Calculated properties

HSE06 gives ZnPdScO4 [C2/c, no. 15] a calculated energy gap of 1.63 eV.
r²SCAN gives LiAg2Ge [Fm-3m] a calculated energy gap of 0.00 eV.
HSE06 gives Sr3AsBr3 [Pm-3m, no. 221] a calculated energy gap of 2.30 eV.
HSE06 gives FrRb2I3 [P-3m1] a calculated energy gap of 4.74 eV.
HSE06 predicts that Mg2Rh4SnGe [P4/mmm] has a calculated energy gap of 0.00 eV.
r²SCAN gives Ru2NiAl3 [P4/mmm, no. 123] (uniaxial strain ∥ [001]: -0.8%) a calculated energy gap of 0.00 eV.
Measurements on unstrained LaNi2AsN (Cmcm) find a band gap of 0 eV (metallic, no gap). LAK gives LaNi2AsN [Cmcm, no. 63] (strained +3% in shear between [001] and [010]) a calculated energy gap of 0.00 eV.
HSE06 predicts that AuNbS3 [P21/m, no. 11] has a calculated energy gap of 0.53 eV.
r²SCAN+U predicts that CeTaO4 [I41/a, no. 88] has a calculated energy gap of 1.79 eV.
mTASK predicts that Sc2TeS [R3m, no. 160] (biaxially strained by +2% in the (10-10) plane) has a calculated energy gap of 0.00 eV.
r²SCANh predicts that Ca8In15SbO32 [R-3m] has a calculated energy gap of 1.70 eV.
MS-B86bl predicts that a (111) film of TaH2 (about 10 Å thick, with Cl for the outermost H) has a calculated energy gap of 0.00 eV.
r²SCAN gives Au5ZnSb [P4/mmm, no. 123] a calculated energy gap of 0.00 eV.
r²SCAN predicts that YRu2IrB [P4/mmm, no. 123] has a calculated energy gap of 0.00 eV.
HSE06 gives SrInClBr2 [P21/m, no. 11] a calculated energy gap of 3.67 eV.
When Li2EuGeS4 (I-42m) is measured, the band gap is 2.54 eV (tetragonal). B3LYP gives Li2EuGeS4 [I-42m, no. 121] a calculated energy gap of 2.46 eV.